Laboratory data

Researchers measured FeCr2O4 (Fd-3m, Z = 8, powder, lattice parameter determination at room temperature) and found that its unit cell volume is 587.6 Å³.
Researchers measured KNa3(AlSiO4)4 (nepheline, P63, Z = 2, single crystal) and found that its unit cell volume is 728.3 Å³.
When MnRhBi3 (orthorhombic layered, Cmmm, Z = 4, 100 K, neutron powder diffraction) is measured, the unit cell volume is 496.7 Å³.
When Cs3B3Se10 (P-1, Z = 2, diffraction) is measured, the unit cell volume is 918.6 Å³.
When Ca2ZnN2 (I4/mmm, Z = 2, diffraction) is measured, the unit cell volume is 162.6 Å³.
Researchers measured Rb2PbCl6 (K2PtCl6 type (J1_1), Fm-3m, 36 atoms per cell) and found that its unit cell volume is 1067 Å³.
Researchers measured Cu2ZnSnS4 (kesterite, I-4, Z = 2, single crystal, single-crystal XRD) and found that its unit cell volume is 320.6 Å³.
Researchers measured ZrO2 (fluorite, Fm-3m, 12 atoms per cell) and found that its unit cell volume is 130.3 Å³.